Simulation summary

| Crystal | Space group | Case | Theory | Remark | Result | expt. |
|---|---|---|---|---|---|---|
| intermetallic Sc3ZrPt4 | I4/mmm, No. 139 | - | r2SCAN | - | volume per atom 18.0 A^3/atom | - |
| Ca2SiO4 | C2/c | - | r2SCAN | - | conduction-band effective mass 0.49 m_e | - |
| Magnéli phase Ti6O11 | - | - | r2SCAN+U | - | occupation n_3d per Ti atom 1.9; normalized first moment of the occupied Ti 3d projected density of states about the VBM -5.24 eV; occupation n_2p per O atom 4.9; normalized first moment of the occupied O 2p projected density of states about the VBM -5.13 eV | - |
| Zr2VCu3 | P4/mmm | - | r2SCAN | doubtful: the cells may be in different spin or electronic states, so their differences needn't come from the stated change | electronic density of states near the Fermi level (within about 0.2 eV) 1.060 states/eV per atom | - |
| 1L MoSi2N4/Ti(10-11) interface | - | - | r2SCAN+rVV10 | - | unrelaxed work of adhesion 0.936 J/m^2; equilibrium interlayer distance deq 2.21 Å; contact work function 4.16 eV; vacuum level shift on adding the 2D layer -0.735 eV | - |
| MgZrIn2 | I4/mmm | - | r2SCAN | - | distance between nearest indium atoms 3.02 Å; distance between nearest magnesium atoms 3.02 Å; NN Zr–In separation 3.03 Å | - |
| scandium rhodium arsenide (Sc6RhAs2) | P-62m, No. 189 | - | r2SCAN | - | magnetic polarization J 0.24 T; spin polarization of the density of states at the Fermi level 38 % | - |
| intermetallic Ta2Nb5W | I4/mmm, No. 139 | - | r2SCAN | - | reflectance at 450 nm 53 %; reflectance at 550 nm 52 %; reflectance at 633 nm 52 %; reflectance at 650 nm 53 % | - |
| C18H10F2N2O4 | P-1, No. 2 | - | r2SCAN+rVV10 | - | mean atoms-in-molecules (AIM) basin volume for C 9.0 Å^3; mean atoms-in-molecules (AIM) basin volume for H 5.3 Å^3; mean atoms-in-molecules (AIM) basin volume for O 17.4 Å^3; mean atoms-in-molecules (AIM) basin volume for N 13.3 Å^3; mean atoms-in-molecules (AIM) basin volume for F 15.2 Å^3 | - |
| amorphous Sn67Al33 oxide | - | - | r2SCAN+rVV10 | a learned potential made the glass | isochoric specific heat capacity from harmonic phonons at 500 K 0.525 J/(g K); isochoric specific heat capacity from harmonic phonons at 600 K 0.546 J/(g K) | - |
| Li2PbCl4 | I-42d | - | r2SCAN | - | zz component of the Li electric-field-gradient tensor in its principal axis system -0.077 ×10²¹ V/m²; Li-site field-gradient asymmetry parameter 0.85; Li quadrupolar coupling constant CQ (absolute value) 0.075 MHz; highest zero-field quadrupole resonance frequency of the Li nuclei 0.042 MHz; zz component of the Pb electric-field-gradient tensor in its principal axis system 18.4 ×10²¹ V/m²; Pb-site field-gradient asymmetry parameter 0.00 | - |
| intermetallic Ti3TaMn8 | P3m1, No. 156 | - | r2SCAN | - | g(EF) 0.47 per eV per atom | - |
| D023 MnPd3 | - | dilute Y impurity | r2SCAN | it replaces Mn; with a chemical potential of -1.28 eV for the replaced atom | E_sol relative to the pure solute element -2.95 eV | - |
| tetragonal perovskite barium titanate | - | nickel dopant on a titanium site | HSE06 | further charges may be stable; By its imaginary polar vibration the perfect crystal would distort at 0 K, and these numbers are for the undistorted form | (2-/0) thermodynamic transition level above the valence band edge 0.40 eV; (2-/0) thermodynamic transition level below the conduction band edge 2.95 eV | - |
| CsV3O(PO4)(P2O7)2 | Cm | - | r2SCAN+U | - | E_VBM − E_VBM(opposite spin) 1.28 eV; CBM offset between the two spin channels 0.88 eV | - |
| intermetallic Sc4Au3Ga | R-3m, No. 166 | - | r2SCAN | - | small-sphere absorption in water over the 400–700 nm range 19 μm²/μm³; small-sphere absorption in water over the 700–1350 nm range 10 μm²/μm³ | - |
| NaAgHgGeSSe3 | P1, No. 1 | ε_biax = -2% in the (010) plane | HSE06 | - | maximum first-shell S–neighbour separation r_max 2.661 Å; perpendicular strain ε⊥ along the (010) normal 2.413 % | - |
| PbO(100)/Ba2ZrO4(110) | - | - | r2SCAN+rVV10 | - | work of separation per unit area 0.43 J/m^2; minimum distance across the interface d_min 2.75 Å; interface dipole 0.26 eV | - |
| intermetallic ZrMo7 (211) | P4/mmm, No. 123 | - | PBEsol | - | work function φ 3.86 eV | - |
| BaZr2F10 | C2/c | electrons | HSE06 + SOC | - | peak relaxation-time-normalized power factor at 300 K 7.4 ×10¹⁰ W/(m K² s); peak relaxation-time-normalized power factor at 600 K 12 ×10¹⁰ W/(m K² s); peak relaxation-time-normalized power factor at 900 K 13 ×10¹⁰ W/(m K² s) | - |
| CaS2O3·6H2O | P-1 | electrons | HSE06 + SOC | - | thermopower at 300 K for a doping level of 1e+18 cm⁻³ -453 μV K⁻¹; thermopower at 300 K for a doping level of 1e+19 cm⁻³ -259 μV K⁻¹; thermopower at 300 K for a doping level of 1e+20 cm⁻³ -99 μV K⁻¹; thermopower at 300 K for a doping level of 1e+21 cm⁻³ -33 μV K⁻¹ | - |
| lithium manganese chromium sulfide (Li3MnCr2S6) | C2/m, No. 12 | - | r2SCAN | - | net magnetization 0.83 Bohr magnetons per atom | - |
| wurtzite indium phosphide | P6_3mc, No. 186 | ε_biax = -4.5% in the (10-10) plane, all other strains zero | HSE06 | - | theoretical minimum vertical band gap 1.769 eV | InP (P63mc): band gap 1.42 eV (nanostructure, 300 K, photoluminescence) |
| Sc2GaF9 | P-3m1 | - | r2SCAN | - | B/G ratio 2.21; longitudinal sound velocity 7.57 km/s; transverse acoustic velocity 4.02 km/s; average elastic wave velocity vm 4.49 km/s; characteristic Debye temperature Θ 539 K; glass limit of κ_lat 1.4 W/mK | - |